First-principles data

compound & symmetry & case & method & V/N [A^3/atom] & observed \\
\hline
Au2MgBaSi2 & P-3m1, #164 & - & r²SCAN & 21.6 & - \\
Al2Ca3O6 & I4/mmm, #139 & - & HSE & 11.5 & Al2Ca3O6 (Pm-3m): volume = 13.43 Å³/atom (diffraction) \\
Mg2Ti5 & C2/m, #12 & +0.75% uniaxial strain along [010] & r²SCAN & 18.2 & - \\
GeAs4Te7 & P-3m1, #164 & - & vdW-DF3-opt2 & 27.6 & - \\